Computed values

Cu2Cr3TaS8 (R-3m) | PBEsol (remark: not the ground state) | electronic density of states near the Fermi level (within about 0.4 eV): 0.315 states/eV per atom | degree of spin polarisation around EF: 23.13 % | largest local magnetic moment (spin contribution): 2.580 Bohr magnetons
AuPt2Sr4 (R-3m) | r2SCAN | imaginary part of the dielectric constant due to interband transitions at 0.5 eV: 44 | imaginary part of the dielectric constant due to interband transitions at 0.75 eV: 51 | imaginary part of the dielectric constant due to interband transitions at 1 eV: 30 | imaginary part of the dielectric constant due to interband transitions at 1.25 eV: 17 | imaginary part of the dielectric constant due to interband transitions at 1.5 eV: 13 | imaginary part of the dielectric constant due to interband transitions at 2 eV: 6.0
ordered LiTe0.5S1.5 (P21/c) | HSE06 | calculated energy gap: 1.61 eV [measured: band gap 1.95 eV (powder, diffuse reflectance)]
AlAg2BSe4 (I-4), electrons | r2SCAN with spin–orbit coupling | 600 K Seebeck coefficient when doped to 1e+18 carriers per cubic centimeter: -352 uV/K | 600 K Seebeck coefficient when doped to 1e+19 carriers per cubic centimeter: -168 uV/K | 600 K Seebeck coefficient when doped to 1e+20 carriers per cubic centimeter: -52 uV/K
Al2CoY, (001) film, around 14 Å in thickness | r2SCAN | workfunction: 4.06 eV
In4PtSc5 (P4/mmm) | r2SCAN | logarithmic volume derivative of the magnetic moment: 0.17 | bulk modulus of elasticity: 78.3 GPa
USr6O8 (Fm-3m) | r2SCAN+U | 11 component of the elastic stiffness tensor in Voigt notation: 152 GPa | 12 component of the elastic stiffness tensor in Voigt notation: 52.0 GPa | 44 component of the elastic stiffness tensor in Voigt notation: 51.9 GPa
Ca2NaIO6 (P21/c), Ca vacancy | r2SCAN with HSE06 band edges | PL FWHM (300 K, electron capture, initial charge -1): 0.78 eV